{"compound": "trigonal cadmium hexacyanoosmate(II)", "space_group": "No. 162", "method": "r2SCAN+rVV10", "volume [Å3/atom]": 15}
{"compound": "tetragonal AuAg", "space_group": "No. 123", "method": "SCAN", "remark": "doubtful: it includes the strain energy of another functional's geometry", "mixing enthalpy (reference states: Au and Ag, both in space group Fm3̄m) [meV atom⁻¹]": -92.39}
{"compound": "CsInSn2Te6", "space_group": "P1", "method": "r2SCAN+rVV10", "Debye average elastic wave velocity (v_m) [km/s]": 1.42, "maximum sound velocity over all directions [km/s]": 2.65, "lowest elastic wave velocity along any direction [km/s]": 0.85, "polycrystalline specific acoustic impedance ρv_L [MRayl]": 12.4, "Cahill–Watson–Pohl κ_L,min at T = 300 K [W/(m·K)]": 0.24}
{"compound": "rhombohedral BeKH₃", "space_group": "No. 160", "method": "r²SCAN", "mass per unit volume [g/cm³]": 1.20, "atomization energy per atom [eV atom⁻¹]": 2.50}
{"compound": "NaZn3ScO5", "space_group": "P3m1", "method": "r²SCAN", "CBM effective mass [mₑ]": 0.35}
{"compound": "Heusler AlPd₂Zr", "method": "r²SCAN", "remark": "doubtful: it includes the strain energy of another functional's geometry", "formation energy [eV atom⁻¹]": -0.8}
{"compound": "tetragonal MnCaAs₂", "space_group": "No. 129", "method": "r²SCAN", "maximum local moment m_max [Bohr magnetons]": 3.81, "magnetization [T]": 0.00, "absolute DOS spin polarization at E_F [%]": 0.0, "E(lowest non-FM order) − E(FM) [meV per magnetic atom]": -512}
{"compound": "trigonal TaTiC", "space_group": "No. 156", "method": "PET-OMat-S (machine-learned potential)", "remark": "without LO-TO splitting", "highest Γ-point phonon frequency [cm^-1]": 614}
{"compound": "monoclinic Ti₅K₂O₈N₂", "space_group": "No. 12", "method": "r2SCAN+rVV10", "calculated min. direct gap [eV]": 2.19}
{"compound": "alpha-tin", "system": "+0.5% biaxial strain in the (001) plane", "experiment": "unstrained Sn (α (diamond cubic), Fd-3m): bulk modulus 42.6 GPa", "method": "PBEsol", "bulk modulus B_0 [GPa]": 41}
{"compound": "zinc selenide", "experiment": "volume 22.55 Å³/atom (diffraction)", "method": "LDA", "volume [Å3/atom]": 22}
{"compound": "monoclinic HB₃O₅", "space_group": "No. 4", "method": "QSGW", "calculated bandgap [eV]": 12.3}
{"compound": "SnSSe", "space_group": "Pm", "system": "sheet, 2 layers", "method": "PBE+D3(BJ)", "cleavage energy E_cl [J m-2]": 0.4}
{"compound": "Heusler AlPd₂Sc", "method": "PBEsol", "mean density of states in a window of roughly ±0.2 eV centred on E_F [states/eV per atom]": 0.476, "Fermi-surface average of v_F [10⁵ m/s]": 6.336, "G_Hill [GPa]": 42.31, "VRH Young's modulus [GPa]": 115.7, "C11 [GPa]": 181.0, "C12 [GPa]": 128.2}
{"compound": "hexagonal Co₄LaB", "space_group": "No. 191", "system": "no spin", "method": "r²SCAN", "bulk modulus B_0 [GPa]": 162}
{"compound": "trigonal Nb₂CH", "space_group": "No. 156", "method": "r²SCAN", "calculated bandgap [eV]": 0.0}
{"compound": "tetragonal Ti₂Na₂Sb₂O", "space_group": "No. 139", "method": "PBEsol+DMFT at 600 K with a fixed double counting, paramagnetic", "E_g (DMFT, paramagnetic) [eV]": 0.0, "DMFT mass enhancement 1/Z": 1.5, "coefficient of the T-linear electronic heat capacity per formula unit in DMFT [mJ/(mol K²)]": 15.3, "largest equal-time local moment along one axis in DMFT [Bohr magnetons]": 1.55, "maximum single-axis long-lived local moment of the paramagnetic phase from DMFT [Bohr magnetons]": 0.4}
{"compound": "WSe₂–WS₂ alloy (40% WS₂) doped with Ta to 10^20.61 cm⁻³ and grown at 1100 °C, anion share 0.6 and a hydrogen partial pressure of 10^0 bar", "method": "VASP (PBEsol with hybrid band edges)", "remark": "hydrogen from H2 or its compound with the anion, whichever gives it the lower chemical potential", "log₁₀(p/cm⁻³)": 20.61, "log₁₀ of the solubility C_sol in cm⁻³": 20.75, "supersaturation of the dopant [eV]": -0.0938}
{"compound": "cubic AlLa₃O", "space_group": "No. 221", "method": "PBEsol with the coupling to phonons", "Sommerfeld coefficient [mJ/(mol K²)]": 7.70}
{"compound": "CuAu5", "space_group": "P-62m", "method": "PBEsol with the coupling to phonons", "Sommerfeld coefficient [mJ/(mol K²)]": 5.29}
{"compound": "tetragonal sodium azide", "space_group": "No. 140", "experiment": "NaN3 (R-3m): density 1.85 g/cm³ (298 K)", "method": "r²SCAN", "mass per unit volume [g/cm³]": 2.13, "ΔE vs. competing phases [meV atom⁻¹]": 38, "atomization energy per atom [eV atom⁻¹]": 3.95}
{"compound": "hexagonal IrPt₃", "space_group": "No. 187", "system": "on the lattice of Ru3Ir", "method": "PBEsol", "ρλ figure of merit for basal-plane transport [10⁻¹⁶ Ω m²]": 4.489, "c-axis resistivity–mean free path product [10⁻¹⁶ Ω m²]": 5.205}
{"compound": "tetragonal GaB₂N₂P", "space_group": "No. 119", "method": "LDA", "volume [Å3/atom]": 9}
{"compound": "monoclinic VCsTeO₆", "space_group": "No. 5", "method": "r²SCAN", "volume [Å3/atom]": 14}
{"compound": "cubic FLiBe", "space_group": "No. 227", "method": "r²SCAN", "rigidity modulus [GPa]": 56.5, "elastic modulus [GPa]": 139}
{"compound": "tetragonal InScN₂", "space_group": "No. 123", "method": "PBEsol", "remark": "doubtful", "average high-frequency dielectric constant": 10.68, "direction-averaged lattice contribution to the thermal conductivity at 300 K [W/(m·K)]": 15.37, "in-plane (⊥ c) lattice thermal conductivity at 300 K [W/(m·K)]": 16.51, "c-axis lattice thermal conductivity at 300 K [W/(m·K)]": 13.09, "isotropic average of the lattice thermal conductivity tensor at 300 K in the absence of isotopic disorder [W/(m·K)]": 15.38, "direction-averaged n(0)": 3.268}
{"compound": "ScMg2", "space_group": "I4/mmm", "method": "PBEsol with the coupling to phonons", "Sommerfeld coefficient [mJ/(mol K²)]": 9.35}
{"compound": "cubic SnOsTaLi", "space_group": "No. 216", "method": "r²SCAN", "mass per unit volume [g/cm³]": 13.07, "atomization energy per atom [eV atom⁻¹]": 5.57}
{"compound": "rhombohedral Ca₂H₃Br", "space_group": "No. 166", "method": "r2SCAN+rVV10", "volume [Å3/atom]": 16}
{"compound": "AgBi2S3Br", "space_group": "P21/m", "method": "r2SCAN+rVV10", "remark": "without LO-TO splitting", "highest Γ-point phonon frequency [cm^-1]": 273}
{"compound": "half-Heusler InLiGe", "space_group": "No. 216", "method": "r²SCAN", "formation energy [eV atom⁻¹]": -0.3}
{"compound": "B2 cobalt aluminide", "space_group": "No. 221", "experiment": "resistivity 16.6 μΩ cm", "method": "PBEsol", "intrinsic resistivity at 300 K [μΩ-cm]": 4}